Computed values

At the r2SCAN+U level, CoPdO$_{2}$ (palladium cobaltate) (No. 194) shows an average volume per atom of 10.3 Å^3/atom. According to r2SCAN, ordered Mg$_{0.8}$Zn$_{0.2}$S$_{0.8}$Te$_{0.2}$ (No. 44) has an average volume per atom of 23.9 Å^3/atom. At the r2SCAN level, Cu4MgGa2Al2O4(AsO4)4 (P1) shows an average volume per atom of 13.5 Å^3/atom. At the r2SCAN level, Ba$_{21}$Ge$_{2}$O$_{5}$ (No. 227) shows an average volume per atom of 42.6 Å^3/atom. According to r2SCAN, EuGe$_{3}$H$_{2}$K$_{3}$O$_{10}$ (No. 62) has an average volume per atom of 15.1 Å^3/atom. Experimentally, EuGe3H2K3O10 (Pnma) has a volume of 15.11 Å³/atom (296 K, diffraction). At the r2SCAN level, Ba$_{2}$AlTaO$_{6}$ (barium aluminum tantalate) (No. 225) shows an average volume per atom of 12.7 Å^3/atom. At the r2SCAN level, Cd4MgZnSe5Te (Cm) (-1% biaxial strain in the (001) plane) shows an average volume per atom of 28.2 Å^3/atom. At the r2SCAN level, hexagonal antiperovskite Ba$_{3}$BiN shows an average volume per atom of 34.4 Å^3/atom. At the r2SCAN level, AgRbSi$_{2}$ (No. 123) shows an average volume per atom of 46.4 Å^3/atom. At the r2SCAN level, InMg$_{5}$Ni$_{6}$ (No. 65) shows an average volume per atom of 14.0 Å^3/atom. At the r2SCAN+U level, F$_{6}$HfNi (No. 148) shows an average volume per atom of 14.2 Å^3/atom. According to PBEsol, Au$_{3}$Cs$_{3}$P$_{2}$ (No. 166) (under uniaxial strain of +0.75% in the [11-20] direction) has an average volume per atom of 31.0 Å^3/atom. According to MACE-MPA-0 (machine-learned potential), Bi$_{3}$Cd$_{4}$K (No. 123) has an average volume per atom of 32.9 Å^3/atom. At the SOGGA level, Hf2ZrS6 (Cm) shows an average volume per atom of 21.4 Å^3/atom. At the r2SCAN level, SSb$_{3}$Sc$_{5}$ (No. 193) shows an average volume per atom of 21.3 Å^3/atom. At the r2SCAN level, AlKS$_{2}$ (No. 5) shows an average volume per atom of 30.2 Å^3/atom. According to r2SCAN+D3(BJ)-ATM, C6H11NO2 (P-1) (+1.5% uniaxial strain along [010]) has an average volume per atom of 7.7 Å^3/atom. In experiments on unstrained C6H11NO2 (P-1), the volume is 8.07 Å³/atom (293 K, diffraction). According to r2SCAN, Cu$_{4}$Hf$_{3}$Zn$_{2}$ (No. 12) has an average volume per atom of 15.3 Å^3/atom. According to r2SCAN+rVV10, F$_{5}$K$_{3}$Sr (No. 36) has an average volume per atom of 16.7 Å^3/atom. According to r2SCAN+rVV10, Br$_{2}$Tl (No. 52) has an average volume per atom of 35.2 Å^3/atom. In experiments on it, the volume is 36.14 Å³/atom (diffraction). At the revPBE+D3 level, Os$_{2}$Si$_{3}$ (osmium sesquisilicide) (No. 60) shows an average volume per atom of 13.7 Å^3/atom. As measured, Os2Si3 (Pbcn) has a volume of 13.74 Å³/atom (diffraction). At the r2SCAN level, EuGa$_{2}$O$_{8}$Si$_{2}$ (No. 147) shows an average volume per atom of 14.2 Å^3/atom. According to r2SCAN, Ca$_{7}$InN$_{4}$ (No. 55) has an average volume per atom of 20.9 Å^3/atom. At the SevenNet-0 (machine-learned potential) level, AgCuSb$_{6}$Si$_{4}$ (No. 8) shows an average volume per atom of 28.0 Å^3/atom.